[rev-vdW-DF2] NiPS3 (C2/m, monoclinic): formation enthalpy = -0.28 eV per atom
[r²SCAN] Mo2GeB (P63/mmc, hexagonal): spectral position of the reflectivity minimum = 510 nm, reflectivity at the bottom of the spectral dip = 41 %
[HSE06] fluorite CaF2: computed lowest direct bandgap = 9.72 eV, computed SOC-corrected band gap = 9.45 eV; vs measured: smallest direct gap = 12.1 eV (far-UV reflectance), band gap = 12.0 eV (fluorite)
[SevenNet-0 (machine-learned potential)] K2PbGe2Te4 (C2/m, monoclinic): frequency of the lowest Γ-point optical mode (negative values denote imaginary frequencies) = -30.62 1/cm
[GGA-PBEsol] K2GeF2Cl4 (I4/mmm): computed E_gap = 2.96 eV
[r²SCAN] Sr2NiCu3Ge4 (P-4m2): reflectance (λ = 450 nm) = 35 %, reflectance (λ = 550 nm) = 56 %, reflectance (λ = 633 nm) = 64 %, reflectance (λ = 650 nm) = 65 %
[r²SCAN] Mn4Sb3As (P-6m2): shear modulus G = 32.6 GPa, elastic modulus = 81.5 GPa, negative ratio of transverse to axial strain = 0.25, mass density = 6.63 g cm⁻³, bulk modulus under hydrostatic loading = 52.7 GPa, elastic anisotropy index Aᵁ = 0.47
[SevenNet-l3i5 (machine-learned potential)] SrNbPSe2 (P4/mmm, tetragonal): frequency of the lowest Γ-point optical mode (negative values denote imaginary frequencies) = -78.76 1/cm